compound, symmetry, functional, remark, result, lab value
Pd3Rb2Se4, Fmmm, HSE06, -, calculated smallest valence-to-conduction band separation at the same k-point 1.82 eV, -
Ga4In5Cs3, I-4m2, HSE06, -, calculated smallest valence-to-conduction band separation at the same k-point 0.66 eV, -
Pb2CaF6, P-62m, HSE06, -, calculated smallest valence-to-conduction band separation at the same k-point 4.27 eV, -
AlHg2CsS4, I-42d, PBE, -, calculated smallest valence-to-conduction band separation at the same k-point 2.59 eV, -
HgAuI3, Cc, HSE06, -, calculated smallest valence-to-conduction band separation at the same k-point 2.67 eV, -
LaTaO4 (lanthanum tantalate), Cmc2_1, HSE06, -, calculated smallest valence-to-conduction band separation at the same k-point 5.19 eV; calculated density 7.76 g/cm³; formation energy with respect to competing phases 7 meV/atom, -
TlTaO3, R3m, HSE06, -, calculated smallest valence-to-conduction band separation at the same k-point 2.03 eV, -
PoO(OH)F, P212121, r²SCAN+rVV10, -, calculated smallest valence-to-conduction band separation at the same k-point 4.01 eV, -
CaAl2Se4, Cccm, HSE06, -, calculated smallest valence-to-conduction band separation at the same k-point 4.07 eV, -
Cs2NSe6, P-1, HSE06, -, calculated smallest valence-to-conduction band separation at the same k-point 1.81 eV, -
TaInSr2O6, R3, r²SCAN, -, calculated smallest valence-to-conduction band separation at the same k-point 3.96 eV, "TaInSr2O6 (P21/c): band gap 3.84 eV (powder, diffuse reflectance)"
Fe2CaSiO6, C2, r²SCAN, -, calculated smallest valence-to-conduction band separation at the same k-point 1.70 eV, -
TlKS2, I4/mcm, HSE06, -, calculated smallest valence-to-conduction band separation at the same k-point 2.44 eV; calculated density 4.76 g/cm³; formation energy with respect to competing phases 25 meV/atom, -
AuBaRbC4, R3m, r²SCAN, -, calculated smallest valence-to-conduction band separation at the same k-point 3.02 eV, -
Dy4Ra3O9, P3, HSE06, 4f levels left out, calculated smallest valence-to-conduction band separation at the same k-point 4.44 eV, -
cubic double perovskite BiNaRb2F6, -, HSEsol, -, calculated smallest valence-to-conduction band separation at the same k-point 6.39 eV; calculated density 4.78 g/cm³; formation energy with respect to competing phases 21 meV/atom, -
PbSb2O6-type strontium metaantimonate, P-31m, HSE06, -, calculated smallest valence-to-conduction band separation at the same k-point 5.14 eV; calculated density 5.43 g/cm³; formation energy with respect to competing phases -127 meV/atom, -
GaSr2GeN, P2_1/m, HSE06, -, calculated smallest valence-to-conduction band separation at the same k-point 1.16 eV; calculated density 4.70 g/cm³; formation energy with respect to competing phases -48 meV/atom, -
LiCaBi, Pnma, HSE06, -, calculated smallest valence-to-conduction band separation at the same k-point 1.10 eV, -
TiHgNa2O4, P2/c, r²SCAN, -, calculated smallest valence-to-conduction band separation at the same k-point 3.34 eV, -
VO2 (vanadium dioxide), P2_1/c, r²SCANh, -, calculated smallest valence-to-conduction band separation at the same k-point 1.42 eV; calculated density 4.20 g/cm³, density 4.65 g/cm³ (specific gravity)
BiAgP2Se6, P312, HSE06, -, calculated smallest valence-to-conduction band separation at the same k-point 2.20 eV; calculated density 4.68 g/cm³, "BiAgP2Se6 (R-3): smallest direct gap 1.67 eV (20 K, micro-thermoreflectance)"
β-SrCN2, R-3m, HSE06, -, calculated smallest valence-to-conduction band separation at the same k-point 5.36 eV, -
AlHgAgI6, Fdd2, HSE06, -, calculated smallest valence-to-conduction band separation at the same k-point 2.77 eV, -